{"compound": "Ca3Ga3TaSi2O14", "space_group": "P321", "method": "vdW-DF3-opt2", "volume per atom [Å^3/atom]": 12.4, "measured": "volume 12.35 Å³/atom (diffraction)"}
{"compound": "Sr3Hg3Sb4", "space_group": "I-43d", "system": "temperature: 300, bands: hse06, carriers: electrons, doping: 19", "method": "AMSET without the carriers' screening of phonons (r2SCAN's bands fitted to HSE06's, with spin-orbit coupling)", "S (AMSET, ne = 10¹⁹ cm⁻³, T = 300 K) [μV K⁻¹]": -213, "peak n-type thermoelectric power factor S²σ at room temperature from AMSET [μW/(cm K²)]": 46.6, "peak n-type thermoelectric power factor S²σ at room temperature along the most favorable axis, from AMSET [μW/(cm K²)]": 46.6, "AMSET peak σS² along the most favourable axis divided by σS² along the least favourable axis at equal n-type doping and 300 K": 1.0, "maximum figure of merit zT under electron doping at room temperature using an assumed lattice thermal conductivity": 0.80}
{"compound": "TlBeSbCl6", "space_group": "P3", "method": "r2SCAN+rVV10", "effective mass of holes in the a–b plane [m₀]": 7.7, "effective hole mass along the crystallographic c axis [m₀]": 4.2}
{"compound": "Sc0.233Zr0.767Si", "space_group": "Cmcm", "system": "random mixed crystal", "method": "r2SCAN meta-GGA", "mixing enthalpy [meV per atom]": 4.3, "mixing enthalpy interaction parameter [eV per shared site]": 0.048, "volumetric mass density [g/cm3]": 5.09, "excess volume relative to Vegard's law [%]": -0.2}
{"compound": "La2Rh3AgAs4", "space_group": "P-4m2", "method": "r2SCAN meta-GGA", "shear elastic modulus [GPa]": 46.0, "modulus of elasticity in tension [GPa]": 123, "Poisson's ratio": 0.34, "volumetric mass density [g/cm3]": 8.56, "bulk modulus −V(∂P/∂V) [GPa]": 126, "universal elastic anisotropy index": 0.17}
{"compound": "alpha-nickel diphosphate", "method": "r2SCAN+U", "volume per atom [Å^3/atom]": 10.8}
{"compound": "Sr2V0.125Sn0.875O4", "space_group": "I4/mmm", "system": "random mixed crystal", "method": "r2SCAN+U", "mean separation between nearest-neighbor vanadium and oxygen atoms [Å]": 1.96, "mean separation between nearest-neighbor tin and oxygen atoms [Å]": 2.05}
{"compound": "V8WMo4", "space_group": "Cm", "method": "r2SCAN meta-GGA", "Bader volume averaged over V sites [Å3]": 12.1, "Bader volume averaged over W sites [Å3]": 18.4, "Bader volume averaged over Mo sites [Å3]": 17.5}
{"compound": "Mg2PdO4", "space_group": "Imma", "method": "r2SCAN meta-GGA", "B0 [GPa]": 153}
{"compound": "C24H26Cr", "space_group": "P-1", "method": "HSE06 hybrid DFT", "computed direct band gap [eV]": 2.07}
{"compound": "MgLaZnIn2", "space_group": "I-4m2", "system": "(100) surface, 4.5 Å film", "method": "HISS", "computed band gap [eV]": 0.00}
{"compound": "a-Hf0.51Nb0.31Y0.18O2.065", "method": "r2SCAN+rVV10", "remark": "a learned potential made the glass", "specific heat capacity in the harmonic approximation at 500 K [kJ/(kg K)]": 0.403, "specific heat capacity in the harmonic approximation at 600 K [kJ/(kg K)]": 0.417}
{"compound": "CuAsS2", "space_group": "Pnma", "system": "at 300 K", "method": "r2SCAN+rVV10", "median heat-carrier speed in the most thermally conductive direction [km/s]": 1.7, "median relaxation time of heat-carrying phonons along the highest-κ direction [ps]": 12}
{"compound": "VSCl", "space_group": "C2/m", "method": "r2SCAN+rVV10", "shear elastic modulus [GPa]": 20, "modulus of elasticity in tension [GPa]": 50}
{"compound": "Nb3B2", "space_group": "P4/mbm", "system": "(110) surface, B termination above Nb2B2", "method": "r2SCAN meta-GGA", "electron work function [eV]": 4.76, "measured": "Nb3B2 (P4/mbm): work function 3.3 eV (thermionic emission)"}
{"compound": "Li2Au4AlSn", "space_group": "R-3m", "method": "r2SCAN meta-GGA", "N(EF) [per eV per atom]": 0.26}